r²SCAN+rVV10 shifted to the HSE06 gap predicts that CsInNbCl6 [C2/c] has a computed blueshift of the absorption onset from the bandgap of 0.10 eV, a direct-transition absorption onset at α = 10 × 10⁴ cm⁻¹ of 2.88 eV, an absorption coefficient at 589 nm from direct transitions of 0.00 per μm and a maximum theoretical PV efficiency for a 0.5-micrometer-thick absorber (direct absorption only) of 13.9 %. r2SCAN gives LiNbO3-type LiOsO3 [R3c] an O quadrupolar coupling constant C_Q (absolute value) of 5.29 MHz and a max. NQR freq. (O) of 1.57 MHz. r2SCAN gives SrMgF4 [P21] a formation energy per atom of -4.02 eV per atom. As measured, TiFe (Pm-3m) has a formation enthalpy of -45 kJ/mol (298 K, solution calorimetry in liquid Al). r²SCAN+rVV10 gives TiFe [Pm-3m] a formation energy per atom of -0.24 eV per atom. r2SCAN predicts that In₃Al₂As₂Sb₃ [#160] has a cell volume per atom of 30.1 Å^3/atom. r2SCAN gives chalcopyrite BeSiN₂ an effective mass of conduction electrons within the a–b plane of 0.31 mₑ and a c-axis electron effective mass of 0.54 mₑ. r2SCAN predicts that the (0001) facet of AlB₂ [#191] has an electron work function of 4.85 eV. r2SCAN gives the (101̄0) facet of Laves phase U₂Fe₃Ge (terminated by 2 Ge, with 2 Fe beneath) an electron work function of 4.73 eV. When MnTiO3 (R-3) is measured, the volume is 10.89 Å³/atom (diffraction). r²SCAN+U gives ilmenite-type MnTiO₃ a cell volume per atom of 10.9 Å^3/atom. r2SCAN gives Ti₂TaSi₂ [#127] a formation energy per atom of -0.79 eV per atom. r2SCAN predicts that Mg₃ZrAu₄ [#123] has a distance between the nearest magnesium and gold atoms of 2.83 Å and a distance between the nearest zirconium and gold atoms of 2.96 Å. r²SCAN shifted to the HSE06 gap gives YB₁₂H₁₂ [#15] a computed blueshift of the absorption onset from the bandgap of 0.10 eV, a direct-transition absorption onset at α = 10 × 10⁴ cm⁻¹ of 3.72 eV, an absorption coefficient at 589 nm from direct transitions of 6.4 per μm and a maximum theoretical PV efficiency for a 0.5-micrometer-thick absorber (direct absorption only) of 25.0 %.